In3Al7Sb10 in C222, No. 21; r2SCAN+rVV10; theoretical smallest direct band-gap energy Eg,dir: 1.27 eV
Ruddlesden–Popper Ba3Zr2O7; HSE06 hybrid DFT; theoretical smallest direct band-gap energy Eg,dir: 4.86 eV
C18H36I20N4 in P-1, No. 2; HSE06 hybrid DFT; theoretical smallest direct band-gap energy Eg,dir: 1.68 eV; bandgap calculated with spin–orbit coupling (SOC): 1.53 eV; theoretical spin-orbit-corrected direct band-gap energy: 1.53 eV
RbLiZnH4 in P21/m, No. 11; HSE06 hybrid DFT; theoretical smallest direct band-gap energy Eg,dir: 5.36 eV; bandgap calculated with spin–orbit coupling (SOC): 5.26 eV
K5HCl4 in R-3m, No. 166; r2SCAN+rVV10; theoretical smallest direct band-gap energy Eg,dir: 4.63 eV
Ru(NH3)2(NO)Cl3 in P21/c, No. 14; r2SCAN+rVV10; theoretical smallest direct band-gap energy Eg,dir: 2.27 eV
Ni2W(CN)8 in I4/mcm, No. 140; HSE06 hybrid DFT; theoretical smallest direct band-gap energy Eg,dir: 2.53 eV; bandgap calculated with spin–orbit coupling (SOC): 2.52 eV
Na2Sn3Cl8 in C2/m, No. 12; HSE06 hybrid DFT; theoretical smallest direct band-gap energy Eg,dir: 3.57 eV; bandgap calculated with spin–orbit coupling (SOC): 3.52 eV; theoretical spin-orbit-corrected direct band-gap energy: 3.52 eV
C6H10N4O in P-1, No. 2; HSE06 hybrid DFT; theoretical smallest direct band-gap energy Eg,dir: 5.18 eV; bandgap calculated with spin–orbit coupling (SOC): 5.10 eV
Rb2ZnBiH in P21/m, No. 11; HSE06 hybrid DFT; theoretical smallest direct band-gap energy Eg,dir: 1.72 eV; bandgap calculated with spin–orbit coupling (SOC): 1.44 eV; theoretical spin-orbit-corrected direct band-gap energy: 1.44 eV
Tl2Hg3Te4 in C2/c, No. 15, structure relaxed with r2SCAN+rVV10; B3LYP (remark: it relaxed far from the starting structure); theoretical smallest direct band-gap energy Eg,dir: 1.63 eV; vs experiment: optical gap = 0.9 eV (at an unstated temperature)
Ba2ReO4 in I4/mmm; HSE06 hybrid DFT; theoretical smallest direct band-gap energy Eg,dir: 2.67 eV; density ρ: 8.04 g cm⁻³; formation energy ΔEcp relative to the most competing phases: -24 meV per atom